Computed values

Task: estimate the r²SCAN+rVV10 result for amorphous 71SnO2·18.7Ga2O3·10.3Al2O3 (remark: a learned potential made the glass).
Answer: average Al Born effective charge Z* 2.98 e, average Ga Born effective charge Z* 3.08 e, average O Born effective charge Z* -2.02 e and average Sn Born effective charge Z* 4.03 e

Q: What does r²SCAN+rVV10 with HSE06 band edges give for orthorhombic Sr2In2O5 (100) covered by tetragonal InGaSb2 (112) [zincblende (110)]?
A: The VBO (film relative to the substrate) is 0.92 eV and the CBO (film relative to the substrate) is -1.27 eV.

Q: What does r²SCAN+SOC give for electrons in Ba2Mg2As3 (space group C2/m) (remark: The undoped crystal's own electrons and holes change the coefficient by 10 μV/K or more up to 10¹⁸ per cm³ at 600 K and up to 10¹⁹ at 900 K, and the second set's often at heavier doping and lower temperature too. Those values hang on the gap, and on giving electrons and holes the same relaxation time. r2SCAN usually makes a gap too narrow)?
A: The thermoelectric power at room temperature and a carrier density of 1e+18 cm⁻³ is -529 uV/K, the thermoelectric power at room temperature and a carrier density of 1e+19 cm⁻³ is -331 uV/K and the thermoelectric power at room temperature and a carrier density of 1e+20 cm⁻³ is -139 uV/K.

Task: estimate the ensemble Monte Carlo (on r²SCAN's valleys corrected by HSE06) result for Cu2CdSiTeSe3 (space group Cm, no. 8).
Answer: electron drift velocity vd at E = 100 kV/cm 0.71 10⁷ cm/s

Task: estimate the r²SCAN+rVV10 with HSE06 band edges result for hexagonal MoTe2 (0001) covered by cubic PbTe (111).
Answer: VBO (film relative to the substrate) 0.730 eV

Q: What does DFT-r2SCAN give for Zr4Mn2In5 (space group P2/m, no. 10)?
A: The average Bader volume per Zr atom is 16.9 Å3, the average Bader volume per Mn atom is 17.9 Å3 and the average Bader volume per In atom is 25.9 Å3.

Q: What does DFT-r2SCAN give for Ag2RuO4 (space group Pnma, no. 62)?
A: The atomic volume is 13.0 Å³ per atom.

Task: estimate the DFT-r2SCAN result for Sc6MnSn2 (space group P-62m, no. 189).
Answer: Sc spin moment magnitude (with SOC) 0.37 Bohr magnetons, Mn spin moment magnitude (with SOC) 3.48 Bohr magnetons and spin contribution to the total magnetic moment with SOC 0.47 μB per formula unit

Q: What does DFT-r2SCAN give for epsilon-iron monosilicide?
A: The atomic volume is 11.0 Å³ per atom.

Task: estimate the DFT-PBEsol result for PtNi8 (space group I4/mmm).
Answer: formation enthalpy -0.02 eV/atom

Measurements on CaGaN (phase not stated) find a density of 4.268 g/cm³ (tetragonal, X-ray density).
Q: What does DFT-r2SCAN give for CaGaN (space group P4/nmm, no. 129)?
A: The volumetric mass density is 4.32 g/cc, the energy relative to the most stable decomposition products is -12 meV per atom, the cohesive energy is 4.10 eV/atom and the density of states at the Fermi level is 0.14 per eV per atom.

Q: What does r²SCAN+rVV10 shifted to the HSE06 gap give for Tl3TiCl7 (space group Cm)?
A: The computed absorption edge offset above Eg is 0.06 eV, the direct absorption onset at α = 10 μm⁻¹ is 2.58 eV, the linear absorption coefficient (direct transitions, 589 nm) is 0.00 per μm and the ideal solar cell efficiency η (thickness L = 0.5 μm, direct absorption) is 11.6 %.

Task: estimate the DFT-r2SCAN result for La4PtZn3 (space group P4/mmm, no. 123).
Answer: bulk elastic modulus 57 GPa

Q: What does DFT-r2SCAN give for HfNi4Al (space group F-43m, no. 216)?
A: The Hf 5d partial density of states at the Fermi level per eV per Hf atom is 0.33, the Ni 3d partial density of states at the Fermi level per eV per Ni atom is 0.56 and the Al 3p partial density of states at the Fermi level per eV per Al atom is 0.46.

Task: estimate the DFT-PBEsol result for Ba2MgO3 (space group Immm, no. 71).
Answer: lowest optical phonon frequency at Γ (imaginary shown as negative) -218.6 cm^-1, orientationally averaged electronic relative permittivity εr,∞ 4.456 and isotropically averaged refractive index n(λ → ∞) 2.111

Q: What does r²SCAN+SOC give for KGdTeSe (space group R3m)?
A: The orbital magnetic moment of gadolinium with spins along [2 1 −4] is 0.019 Bohr magnetons.

Task: estimate the MS2 result for ordered GeS0.25Se0.25Te0.5 (space group R3m, no. 160) (3 GPa).
Answer: atomic volume 22.2 Å³ per atom

Task: estimate the DFT-PBEsol result for GeTi3O8 (space group P2/m, no. 10).
Answer: harmonic mean of the directional hole effective masses 1.966 m_e

Task: estimate the r²SCAN+U result for KLiPu2O4 (space group Cmcm).
Answer: Pu spin moment magnitude (with SOC) 4.18 Bohr magnetons and spin contribution to the total magnetic moment with SOC 9.71 μB per formula unit

Q: What does HSE06 with spin-orbit coupling where it matters, over all directions give for LiInSeS (space group P3m1, no. 156) (carriers: electrons)?
A: The CBM effective mass is 0.40 m_e.

Task: estimate the r²SCAN+rVV10 shifted to the HSE06 gap result for TaTe2Cl6 (space group P-1).
Answer: refractive index in the long-wavelength limit 2.57, ε∞ 6.61, refractive index n (λ = 589 nm) 1.83, static electronic birefringence 0.638, optical anisotropy Δn (589 nm) 1.548 and direct absorption onset at α = 1 μm⁻¹ 1.27 eV

Experiment gives C12H12O4 (C2/m) a volume of 9.20 Å³/atom (293 K, diffraction).
Task: estimate the r²SCAN+D4 result for C12H12O4 (space group C2/m, no. 12).
Answer: atomic volume 8.6 Å³ per atom

Q: What does r²SCAN with HSE06 band edges give for a carbon atom occupying a nitrogen lattice site (C_N) in ordered Na0.5Li0.5BNH5 (space group P-1, no. 2) (2i site at (0.49, 0.22, 0.12))?
A: The number of unpaired electrons in the +1 charge state is 0.00, the number of unpaired electrons in the 0 charge state is 1 and the number of unpaired electrons in the -1 charge state is 0.00.

Q: What does evGW@r²SCAN give for ethanedinitrile (space group Pbca, no. 61) (biaxially strained by -2% in the (001) plane)?
A: The computed band gap Eg is 9.89 eV.

Q: What does B3LYP give for Ca3SeC3 (space group P-6m2, no. 187) (-2.25% [0001] uniaxial strain, lateral dimensions fixed)?
A: The computed lowest direct bandgap is 3.267 eV, the strain energy per atom is 4.187 meV per atom and the uniaxial tensile stress (negative in compression) is -3.085 GPa.

Task: estimate the DFT-r2SCAN result for the 99Ru Mössbauer spectrum of RuIrO4 (space group Cmmm).
Answer: δIS (Ru, rel. to Ru metal) -0.27 mm/s, signed quadrupole coupling constant (QCC) of Ru 1.04 mm/s, zz component of the Ru electric-field-gradient tensor in its principal axis system 13.4 ×10²¹ V/m² and asymmetry parameter η of the Ru EFG tensor 0.86

Task: estimate the r²SCAN+U result for Sr2FeTiO6 (space group Fm-3m, no. 225).
Answer: zz component of the Sr electric-field-gradient tensor in its principal axis system 0.00 ×10²¹ V/m², zz component of the O electric-field-gradient tensor in its principal axis system 7.55 ×10²¹ V/m², asymmetry parameter η of the O EFG tensor 0.01, O quadrupolar coupling magnitude 4.67 MHz and highest nuclear quadrupole resonance frequency of oxygen 1.40 MHz

Task: estimate the r²SCAN+rVV10 result for Fr2NaAcBr6 (space group Fm-3m, no. 225).
Answer: conduction-band density-of-states effective mass 0.33 m_e, effective conduction band density of states (300 K) 4.8e+18 per cm³, gap to the next-higher conduction band 0.51 eV, effective mass of holes 2.1 m_e, density-of-states mass md* for holes 8.2 m_e and valence-band effective DOS at room temperature 5.9e+20 per cm³

Task: estimate the r²SCAN+rVV10 with HSE06 band edges result for a vacancy on the mercury sublattice (V_Hg) in HgCd2S3 (space group Cc, no. 9) (remark: further charges may be stable).
Answer: number of unpaired electrons in the +2 charge state 0.00, number of unpaired electrons in the 0 charge state 0.00, number of unpaired electrons in the -1 charge state 1 and number of unpaired electrons in the -2 charge state 0.00

Q: What does r²SCAN+rVV10 give for KTl2SbI6 (space group R3, no. 146)?
A: The atomic volume is 44.7 Å³ per atom.

Q: What does r²SCAN+rVV10 give for Cs2PdSe2 (space group Immm, no. 71)?
A: The 44 component of the elastic stiffness tensor in Voigt notation is 13.6 GPa, the 55 component of the elastic stiffness tensor in Voigt notation is 1.4 GPa and the 66 component of the elastic stiffness tensor in Voigt notation is 26.0 GPa.

Q: What does r²SCAN+rVV10 with HSE06 band edges give for a vanadium atom occupying a tin lattice site in MgIn2SnAs4 (space group I-42m, no. 121) (at the allowed chemical potentials that minimize its formation energy)?
A: The formation energy at the VBM for charge state +1 is 1.51 eV, the formation energy at the VBM for charge state 0 is 1.68 eV, the formation energy at the VBM for charge state -1 is 2.21 eV and the formation energy at the VBM for charge state -2 is 4.04 eV.